DFT results

In the lab, SnSb (rhombohedral, incommensurately modulated superlattice, R-3m) shows a Debye temperature of 208 K (calorimetric, specific heat).
Task: estimate the PW91 result for rock salt SnSb.
Answer: elastic-constant Debye temperature TD 215.3 K

Q: What does PBEsol give for ZnSnTe2 (P4/mmm)?
A: The elastic-constant Debye temperature TD is 198.0 K.

Task: estimate the r²SCAN result for B2 RuGa (Pm-3m).
Answer: elastic-constant Debye temperature TD 440.6 K

Task: estimate the PBEsol result for HfTiN2 (P4/nmm) (2 + 2 superlattice).
Answer: elastic-constant Debye temperature TD 625.2 K

Q: What does PBEsol give for GeSi2 (P3m1)?
A: The elastic-constant Debye temperature TD is 497.6 K.

Task: estimate the PBEsol result for BaZn (R-3m).
Answer: elastic-constant Debye temperature TD 185.2 K

Q: What does PBEsol give for GeSi7 (P3m1)?
A: The elastic-constant Debye temperature TD is 562.0 K.

Q: What does r²SCAN give for fluorite-type PtGa2 (Fm-3m)?
A: The elastic-constant Debye temperature TD is 192.8 K.

Task: estimate the PBEsol result for Ge3C (P-4m2).
Answer: elastic-constant Debye temperature TD 434.1 K

Q: What does PBEsol give for TiSi2C3 (P3m1)?
A: The elastic-constant Debye temperature TD is 719.6 K.

Task: estimate the r²SCAN result for CsCl-type YAu.
Answer: elastic-constant Debye temperature TD 208.9 K

Q: What does PBEsol give for TiRhCoAl (P4mm)?
A: The elastic-constant Debye temperature TD is 443.0 K.

Task: estimate the PBEsol result for Sr2TeO (P4/mmm).
Answer: elastic-constant Debye temperature TD 272.1 K

Task: estimate the PBEsol result for BPS4 (I-4).
Answer: elastic-constant Debye temperature TD 415.4 K

Task: estimate the r²SCAN result for TiAgAl (I4mm).
Answer: elastic-constant Debye temperature TD 416.8 K

Q: What does r²SCAN give for B1 YSe?
A: The elastic-constant Debye temperature TD is 284.6 K.